DFT results

In experiments on MoSe2 (P63/mmc), the heat capacity is 68.61 J/(mol K) (298.15 K, adiabatic calorimetry). r2SCAN+rVV10 gives 2H-MoSe2 (P63/mmc) a constant-volume heat capacity at 50 K of 14.4 J/(mol K), a constant-volume heat capacity at 100 K of 39.3 J/(mol K), a constant-volume heat capacity at 200 K of 61.8 J/(mol K), a constant-volume heat capacity at 298 K of 68.4 J/(mol K), a constant-volume heat capacity at 600 K of 73.2 J/(mol K) and a constant-volume heat capacity at 1000 K of 74.1 J/(mol K).
r2SCAN gives Sc$_3$Cu$_2$Ga$_2$ (Immm) an energy above the ground-state hull of 37 meV atom⁻¹, an E$_{coh}$ of 4.14 eV per atom, a DOS at the Fermi level of 0.56 per eV per atom, a Sommerfeld constant without mass enhancement of 9.31 mJ/(mol K²) and a density ρ of 5.38 g/cm^3.
r2SCAN gives NiAuIn (Imma) an energy above the ground-state hull of 24 meV atom⁻¹, an E$_{coh}$ of 3.65 eV per atom, a DOS at the Fermi level of 0.38 per eV per atom, a Sommerfeld constant without mass enhancement of 2.70 mJ/(mol K²), a density ρ of 11.21 g/cm^3 and a formation energy with SOC of -0.169 eV per atom.
r2SCAN gives Li2PdSb (F-43m) an energy above the ground-state hull of 0.0 meV atom⁻¹, an E$_{coh}$ of 3.15 eV per atom, a DOS at the Fermi level of 0.31 per eV per atom, a Sommerfeld constant without mass enhancement of 2.92 mJ/(mol K²), a density ρ of 6.30 g/cm^3 and a formation energy with SOC of -0.693 eV per atom.
PBEsol+DMFT gives Nb2WB6 (R-3m) (on the lattice of Mo2WB6) a Sommerfeld constant of 8.604 mJ/(mol K²).
r2SCAN predicts that glassy Ni$_{56}$Ta$_{28}$P$_{16}$ (remark: a learned potential made the glass) has a phonon entropy at 300 K of 3.79 k_B per atom and a zero-point energy per atom of 36.2 meV atom⁻¹.
As measured, V3Te4 (C2/m) has a heat capacity of 181 J/(mol K) (298.15 K, calorimetry). r2SCAN, quasi-harmonic to first order, at constant pressure, with the electrons' part, if any gives V$_3$Te$_4$ (C2/m) a C$_p$(300 K) from r2SCAN of 175.0 J/(mol K).
PBEsol+DMFT gives divanadium trisulfide (V$_2$S$_3$) (R-3c) a Sommerfeld constant of 8.195 mJ/(mol K²).
r2SCAN gives thallous thiocyanate (TlSCN) (Pbcm) a constant-volume heat capacity at 50 K of 45.2 J/(mol K), a constant-volume heat capacity at 100 K of 60.0 J/(mol K), a constant-volume heat capacity at 200 K of 72.0 J/(mol K), a constant-volume heat capacity at 298 K of 79.2 J/(mol K), a constant-volume heat capacity at 600 K of 88.8 J/(mol K) and a constant-volume heat capacity at 1000 K of 94.0 J/(mol K).
r2SCAN gives Fe$_2$IrPd (Pmmm) an energy above the ground-state hull of 24 meV atom⁻¹, an E$_{coh}$ of 5.29 eV per atom, a DOS at the Fermi level of 0.56 per eV per atom, a Sommerfeld constant without mass enhancement of 5.24 mJ/(mol K²), a density ρ of 12.56 g/cm^3 and a formation energy with SOC of -0.149 eV per atom.
r2SCAN, quasi-harmonic to first order, at constant pressure, with the electrons' part, if any predicts that AlB2-type YB2 (P6/mmm) has a C$_p$(300 K) from r2SCAN of 55.5 J/(mol K).
r2SCAN predicts that Pt2Ag4Au5 (C2/m) has an energy above the ground-state hull of 19 meV atom⁻¹, an E$_{coh}$ of 3.68 eV per atom, a DOS at the Fermi level of 0.33 per eV per atom, a Sommerfeld constant without mass enhancement of 8.5 mJ/(mol K²), a density ρ of 16.13 g/cm^3 and a formation energy with SOC of -0.046 eV per atom.
r2SCAN predicts that Sc$_6$Se$_5$S (C2/m) has an energy above the ground-state hull of 14 meV atom⁻¹, an E$_{coh}$ of 5.20 eV per atom, a DOS at the Fermi level of 0.12 per eV per atom, a Sommerfeld constant without mass enhancement of 3.5 mJ/(mol K²) and a density ρ of 4.80 g/cm^3.
r2SCAN predicts that Ag$_7$S$_2$F$_2$ (C2/m) has an energy above the ground-state hull of 79 meV atom⁻¹, an E$_{coh}$ of 2.96 eV per atom, a DOS at the Fermi level of 0.09 per eV per atom, a Sommerfeld constant without mass enhancement of 2.3 mJ/(mol K²) and a density ρ of 7.42 g/cm^3.
r2SCAN gives IrPdB (Fdd2) a constant-volume heat capacity at 50 K of 17.7 J/(mol K), a constant-volume heat capacity at 100 K of 37.8 J/(mol K), a constant-volume heat capacity at 200 K of 55.5 J/(mol K), a constant-volume heat capacity at 298 K of 63.6 J/(mol K), a constant-volume heat capacity at 600 K of 71.4 J/(mol K) and a constant-volume heat capacity at 1000 K of 73.5 J/(mol K).
PBEsol+DMFT gives NbTi$_2$Te$_6$ (C2/m) a Sommerfeld constant of 14.625 mJ/(mol K²).
r2SCAN+rVV10 gives Al$_2$O$_3$–ZrO$_2$–HfO$_2$ glass (43.9 mol% Al$_2$O$_3$, 44.6 mol% ZrO$_2$, 11.5 mol% HfO$_2$) (remark: a learned potential made the glass) a phonon entropy at 300 K of 1.88 k_B per atom and a zero-point energy per atom of 81.2 meV atom⁻¹.
r2SCAN predicts that Y2Cr2C3 (C2/m) has a vibrational contribution to the entropy at 50 K of 7.0 J/(mol K), a vibrational contribution to the entropy at 100 K of 31.5 J/(mol K), a vibrational contribution to the entropy at 200 K of 88.2 J/(mol K), a vibrational contribution to the entropy at 298 K of 137.9 J/(mol K), a vibrational contribution to the entropy at 600 K of 243.6 J/(mol K) and a vibrational contribution to the entropy at 1000 K of 329.0 J/(mol K).
r2SCAN+rVV10 gives Ca$_4$BiNTe (Cmcm) a constant-volume heat capacity at 50 K of 55.3 J/(mol K), a constant-volume heat capacity at 100 K of 108.5 J/(mol K), a constant-volume heat capacity at 200 K of 148.4 J/(mol K), a constant-volume heat capacity at 298 K of 161.0 J/(mol K), a constant-volume heat capacity at 600 K of 170.8 J/(mol K) and a constant-volume heat capacity at 1000 K of 173.6 J/(mol K).
r2SCAN gives Ta4Rh2N (Fd-3m) an energy above the ground-state hull of 17 meV atom⁻¹, an E$_{coh}$ of 7.51 eV per atom, a DOS at the Fermi level of 0.62 per eV per atom, a Sommerfeld constant without mass enhancement of 10.22 mJ/(mol K²), a density ρ of 15.1 g/cm^3 and a formation energy with SOC of -0.735 eV per atom.
PBEsol+DMFT gives BaVBr$_6$ (R-3) a Sommerfeld constant of 73.728 mJ/(mol K²).
PBEsol gives BeHgS$_2$ (R3m) a lowest Γ-point phonon frequency excluding acoustic modes (imaginary reported as negative) of 56.94 cm⁻¹, an average linear thermal expansion coefficient at 300 K of 6.452 ppm/°C, a linear thermal expansion coefficient perpendicular to the c axis at 300 K of 9.787 ppm/°C, a c-axis coefficient of thermal expansion (CTE) at 300 K of -0.217 ppm/°C, a Grüneisen γ(300 K) of 0.700 and an isobaric heat capacity C$_p$ at T = 300 K of 86.48 J/(mol K).
r2SCAN predicts that MnFeAl$_2$ (Pmmm) has an energy above the ground-state hull of 29 meV atom⁻¹, an E$_{coh}$ of 4.03 eV per atom, a DOS at the Fermi level of 0.40 per eV per atom, a Sommerfeld constant without mass enhancement of 3.80 mJ/(mol K²) and a density ρ of 5.16 g/cm^3.
PBEsol+DMFT gives Mn$_5$Sn$_6$ (Immm) (using the Mn$_5$Ga$_6$ cell parameters) a Sommerfeld constant of 90.93 mJ/(mol K²).
r2SCAN predicts that Ba$_2$Ag$_2$SeSF$_2$ (P4mm) has a constant-volume heat capacity at 50 K of 84.0 J/(mol K), a constant-volume heat capacity at 100 K of 143.2 J/(mol K), a constant-volume heat capacity at 200 K of 180.8 J/(mol K), a constant-volume heat capacity at 298 K of 190.4 J/(mol K), a constant-volume heat capacity at 600 K of 197.6 J/(mol K) and a constant-volume heat capacity at 1000 K of 198.4 J/(mol K).
When TiC (Fm-3m) is measured, the Sommerfeld coefficient is 0.51 mJ/(mol K²) (B1 (NaCl type)). PBEsol+DMFT predicts that rock-salt titanium(IV) carbide (TiC) has a Sommerfeld constant of 0.666 mJ/(mol K²).
r2SCAN+rVV10 gives La$_2$YScSe$_6$ (P2$_1$/c) a constant-volume heat capacity at 50 K of 99 J/(mol K), a constant-volume heat capacity at 100 K of 181 J/(mol K), a constant-volume heat capacity at 200 K of 228 J/(mol K), a constant-volume heat capacity at 298 K of 239 J/(mol K), a constant-volume heat capacity at 600 K of 247 J/(mol K) and a constant-volume heat capacity at 1000 K of 249 J/(mol K).
r2SCAN gives atokite (Pd$_3$Sn) a vibrational contribution to the entropy at 50 K of 20.0 J/(mol K), a vibrational contribution to the entropy at 100 K of 61.2 J/(mol K), a vibrational contribution to the entropy at 200 K of 120.4 J/(mol K), a vibrational contribution to the entropy at 298 K of 158.4 J/(mol K), a vibrational contribution to the entropy at 600 K of 226.8 J/(mol K) and a vibrational contribution to the entropy at 1000 K of 277.6 J/(mol K).
PBEsol+DMFT gives a (100) slab of Fe$_2$TlS$_2$ (I4/mmm) (film thickness 5.4 Å) a Sommerfeld constant of 57.40 mJ/(mol K²).
PBEsol+DMFT at 600 K with a fixed double counting predicts that Ti$_3$Mn$_4$Al (Im-3m) (double counting: fixed, bands: pbesol, kelvin: 600) has a magnetic-ion PDOS normalized to the total DOS at the poorer DMFT gap edge (0 when the gap is absent or determined by a wide band) of 0.00 % and an electronic heat capacity coefficient by DMFT of 56.8 mJ/(mol K²).
r2SCAN predicts that B2 YZn has an energy above the ground-state hull of 0.0 meV atom⁻¹, an E$_{coh}$ of 3.18 eV per atom, a DOS at the Fermi level of 0.95 per eV per atom, a Sommerfeld constant without mass enhancement of 4.48 mJ/(mol K²) and a density ρ of 5.65 g/cm^3.
r2SCAN+U gives CaMnO$_2$ (Pmmn) a constant-volume heat capacity at 50 K of 10.4 J/(mol K), a constant-volume heat capacity at 100 K of 36.8 J/(mol K), a constant-volume heat capacity at 200 K of 70.8 J/(mol K), a constant-volume heat capacity at 298 K of 84.4 J/(mol K), a constant-volume heat capacity at 600 K of 95.6 J/(mol K) and a constant-volume heat capacity at 1000 K of 98.4 J/(mol K).